Calculated properties

tetragonal LaCuOS [#129], geometry: r2SCAN by HISS -> calculated energy gap 3.39 eV; vs observed: band gap = 3.1 eV
rhombohedral K<sub>3</sub>NaTl<sub>4</sub>Br<sub>8</sub> [#166] by r²SCAN+rVV10 shifted to the HSE06 gap -> refractive index in the long-wavelength limit 1.90, electronic part of the relative permittivity (ε<sub>el</sub>) 3.63, optical constant n at 589 nm 1.97, long-wavelength birefringence 0.023, Δn at 589 nm 0.027, Abbe number V<sub>d</sub> 21
orthorhombic LaPd<sub>4</sub>Zn [#65] by GAM -> ΔE<sub>f</sub> -0.60 eV/atom
Fe13Co2 [C2/m] by r²SCAN -> Co-site V<sub>zz</sub> 0.20 ×10²¹ V/m², asymmetry parameter of the electric field gradient at Co 0.94, size of the Co NMR quadrupolar coupling C<sub>Q</sub> 2.00 MHz, highest nuclear quadrupole resonance frequency of cobalt 0.387 MHz
orthorhombic Ba<sub>2</sub>ZnO<sub>3</sub> [#71], +2% uniaxial strain parallel to [100] by HSE06 -> calculated minimum direct band gap 2.107 eV, hole eff. mass (directional harmonic avg.) 1.500 mₑ, strain energy 1.960 meV atom⁻¹, σ (uniaxial, tension positive) 1.906 GPa
TiCuBi [Pmma] by r²SCAN+rVV10 -> magnetic moment per atom 0.24 μB per atom
triclinic C<sub>12</sub>H<sub>9</sub>ClN<sub>2</sub>O<sub>4</sub> [#2] by r²SCAN+rVV10 -> C 2p orbital occupancy per atom 2.8, mean energy of the filled carbon 2p states measured from the valence band edge -4.85 eV, H 1s orbital occupancy per atom 0.7, mean energy of the filled hydrogen 1s states measured from the valence band edge -5.89 eV, O 2p orbital occupancy per atom 4.7, mean energy of the filled oxygen 2p states measured from the valence band edge -3.02 eV
amorphous HfAlON (29.4 at.% Hf, 6.5 at.% Al, 55.1 at.% O and 9 at.% N) by r²SCAN with HSE06's shift (remark: a learned potential made the glass) -> calculated Tauc-plot optical bandgap 4.18 eV, index of refraction (n) for 633 nm light 2.130
triclinic TiPN<sub>3</sub> [#2] by r²SCAN shifted to the HSE06 gap -> calculated onset energy in excess of the band gap E<sub>g</sub> 0.69 eV, threshold energy for direct absorption of 10 per micrometer 2.67 eV, direct optical absorption coefficient α at λ = 589 nm 0.00 per μm, photovoltaic efficiency limit of a 0.5 μm film from direct optical transitions 10.6 %
orthorhombic NiGeWO<sub>6</sub> [#30] by r²SCAN+U -> atomic volume 10.1 A^3/atom
Pb2ZnNpO6 [P21/c], 237Np Mössbauer spectrum by r²SCAN -> isomer shift at Np nuclei (NpAl<sub>2</sub> standard) -60 mm/s
hexagonal Mg<sub>3</sub>Pd<sub>2</sub>CuIn<sub>3</sub> [#189] by r²SCAN -> bulk modulus K 83 GPa